## Cd5ZnSe4Te2 in Cm
HSE06 results
calculated Eg: 1.34 eV

## Cu2ZnSnSe4 in I-42m
r2SCAN results
calculated Eg: 0.00 eV
experiment: Cu2ZnSnSe4 (tetragonal (kesterite or stannite), I-4): band gap = 0.95 eV (300 K, spectroscopic ellipsometry)

## Pb2HfSnO6 in Imm2, orthorhombic, in the Pb2HfTiO6 lattice
PBEsol+U results
calculated Eg: 1.33 eV

## LiGd4CuO8 in Cmmm, orthorhombic
HSE06 results
calculated Eg: 1.94 eV

## Pt3Mg2In in P4/mmm, tetragonal
rMS-RPBEl results
calculated Eg: 0.00 eV

## ordered VSi0.5Ge0.5 in Pmmm, orthorhombic, in the Ti2SiGe lattice
revTPSS results
calculated Eg: 0.00 eV

## NiRhO4 in Cmmm
HSE06 results
calculated Eg: 0.00 eV

## Ag2AlInSTe3 in P1, triclinic
HSE06 results
calculated Eg: 1.58 eV